Simulation summary

When K2SnSb2Se6 (space group P-3) is calculated with r2SCAN+rVV10, the ab-plane effective electron mass is 0.45 m0 and the electron effective mass along the c axis is 0.67 m0. When RbNiInBr6 (space group P312) is calculated with r2SCAN+U+rVV10, the ab-plane effective electron mass is 21 m0 and the electron effective mass along the c axis is 16 m0. We ran r2SCAN meta-GGA on Sr3Rh2O6 (space group R-3c) and found that its ab-plane effective electron mass is 7.1 m0 and its electron effective mass along the c axis is 1.1 m0. When C14H10BrN3 (space group Cc) is calculated with r2SCAN+rVV10, the electron m* at 28° relative to [101] is 1.3 m0 and the electron m* at 27° relative to [10−1] is 5.4 m0. We ran r2SCAN meta-GGA on K4CrO4(NO3)2 (space group P21/c) and found that its electron effective mass along the c axis is 26 m0 and its me*[010] is 44 m0. We ran r2SCAN+rVV10 on Mo3Te2Se4 (space group P3m1) and found that its ab-plane effective electron mass is 0.50 m0. We ran r2SCAN+rVV10 on rhombohedral Bi2Te3 (space group R-3m) and found that its ab-plane effective electron mass is 0.12 m0 and its electron effective mass along the c axis is 0.67 m0. Experimentally, it has an electron mass of 0.06 m_e (rhombohedral tetradymite, in the basal plane, quantum oscillations) and an electron mass of 0.58 m_e (tetradymite, density-of-states). When LiCuV4O12 (space group C2) is calculated with r2SCAN meta-GGA, the me*[010] is 3.4 m0, the electron effective mass along a direction 3° from [100] is 8.6 m0 and the electron effective mass at 3° from the normal to the ab plane is 12 m0. We ran r2SCAN+rVV10 on LiTlSnTe2 (space group C2/m) and found that its me*[010] is 0.16 m0, its electron effective mass at 4° from the c axis is 0.28 m0 and its effective electron mass at 4° to the a* axis is 0.46 m0. We ran r2SCAN meta-GGA on BaSr3Zr4O12 (space group Pm) and found that its me* along [10−1] is 0.53 m0, its me*[010] is 0.56 m0 and its me* along [101] is 2.2 m0. We ran r2SCAN+rVV10 on FrPu2Cl7 (space group Cmmm) and found that its me*[010] is 4.7 m0 and its conduction-band effective mass along a is 12 m0. When FeSeS (space group Pmn21) is calculated with r2SCAN meta-GGA, the electron effective mass along the c axis is 1.4 m0, the me*[010] is 1.7 m0 and the conduction-band effective mass along a is 2.4 m0. When NaBi(CO3)2 (space group C2/c) is calculated with r2SCAN meta-GGA, the electron effective mass at 24° from the normal to the ab plane is 1.6 m0, the me*[010] is 2.9 m0 and the electron m* at 5° relative to [10−1] is 7.8 m0. We ran r2SCAN meta-GGA on K3Sr2PtO6 (space group C2/m) and found that its me*[010] is 12 m0 and its electron effective mass along a direction 3° from [100] is 22 m0. We ran r2SCAN+U on TiSb3(PO4)6 (space group R3) and found that its ab-plane effective electron mass is 3.3 m0 and its electron effective mass along the c axis is 6.8 m0. We ran r2SCAN+rVV10 on Tl2Y2PaS6 (space group C2/m) and found that its me*[010] is 1.9 m0, its electron effective mass along a direction 12° from [100] is 2.3 m0 and its electron effective mass at 12° from the normal to the ab plane is 4.8 m0.